Simulation summary

According to DFT-r2SCAN, Y2Ni2Au in Cmmm has an yttrium electric field gradient (V_zz) of 4.18 ×10²¹ V/m², an Y quadrupolar asymmetry parameter η_Q of 0.90, a nickel electric field gradient (V_zz) of 4.69 ×10²¹ V/m², a Ni quadrupolar asymmetry parameter η_Q of 0.69, an abs(C_Q) for Ni of 18.4 MHz and a frequency of the uppermost Ni NQR line of 9.89 MHz.
At the DFT-r2SCAN level, LaMgPd2Zn2 in P-3m1 shows a small-sphere absorption in water over the 400–700 nm range of 25 μm²/μm³ and a small-sphere absorption in water over the 700–1350 nm range of 3.8 μm²/μm³.
At the DFT-r2SCAN level, Ti₂Fe₃Sb₂ in R3m (remark: without LO-TO splitting) shows a highest Γ-point phonon frequency of 267 1/cm.
At the r2SCAN+rVV10 level, Cu₂MnAlTe₄ in I4̄2m (at 300 K) shows an upper cut-off frequency enclosing 50% of the integrated spectral thermal conductivity κ(ω) for 100 nm grains of 41 1/cm and an upper cut-off frequency enclosing 90% of the integrated spectral thermal conductivity κ(ω) for 100 nm grains of 91 1/cm.
At the HSEsol level, Zn₅BeSe₄Br₄ in P4̄2m shows a computed band gap of 3.42 eV.
At the DFT-r2SCAN level, BaCu₂S₄ in P4₂/mnm shows a net magnetization of 0.00 μB per atom.
According to r2SCAN+rVV10, ZrNi4Zn in F-43m has a net magnetization of 0.00 μB per atom.
At the r2SCAN+rVV10 level, CaAcHg₂ in Fm3̄m shows a mass per unit volume of 9.44 g/cm^3, a signed distance to the hull of all other phases (positive above) of -36 meV atom⁻¹, a cohesive energy per atom of 2.51 eV per atom and a density of states at the Fermi level of 0.66 per eV per atom.
According to DFT-r2SCAN, NiZr(BO3)2 in R-3 (temperature: 300) (remark: without scattering by spins) has a maximum directional lattice thermal conductivity at 300 K from the Boltzmann transport equation with r2SCAN of 9.44 W m-1 K-1, a direction-averaged phonon thermal conductivity of the isotopically pure crystal at 300 K from the Boltzmann transport equation with r2SCAN of 9.33 W m-1 K-1, an aa component of the lattice thermal conductivity tensor at 300 K (BTE with r2SCAN force constants) of 9.44 W m-1 K-1, a lattice thermal conductivity along the b axis at 300 K (BTE, r2SCAN) of 9.44 W m-1 K-1 and a lattice thermal conductivity along [001] at 300 K obtained by solving the BTE with r2SCAN force constants of 8.29 W m-1 K-1.
According to DFT-r2SCAN, EuTiO₃ in Pm3̄m has a formation energy from the elements of -3.45 eV per atom.
According to DFT-r2SCAN, the (100) surface of Tl2ZrTe3 in P21/m has a surface energy σ of 0.14 J/m^2.
At the DFT-PBEsol level, InAgSe₂ in P2/m shows an atomic volume of 24.2 Å^3/atom. In experiments on InAgSe2 (I-42d), the volume is 27.00 Å³/atom (diffraction).